## ZrTiPd in Amm2, (100) surface
r2SCAN results
surface energy: 1.76 J/m²

## lithium borofluoride (LiBF₄) in Cmcm
r2SCAN results
electronic permittivity: 1.86

## W₂Sc₃Si₄ in Pnma
r2SCAN results
mean energy of a set of vacancies: 1.74 eV

## MoCa₃O₆ in R3̄, (123̄2) surface
r2SCAN results
surface energy: 1.04 J/m²

## Pt₆NiMn₂ in Fmmm
r2SCAN results
log moment slope with log volume: 0.66
hydrostatic bulk modulus: 216 GPa

## Al₁₉Co₆U₂ in C2/m
r2SCAN results
net magnetic moment: 0.00 μB per atom

## CuNd₂BaO₅ in P4/mbm
r²SCAN+U results
volume: 14.6 Å³ per atom
experimental value: volume = 14.49 Å³/atom (diffraction)

## Hf₀.₈Ta₀.₂O₁.₂₈N₀.₅₅ deposited on 4H-SiC
r²SCAN with hybrid band edges results
remark: a learned potential made the glass
hole barrier: 1.07 eV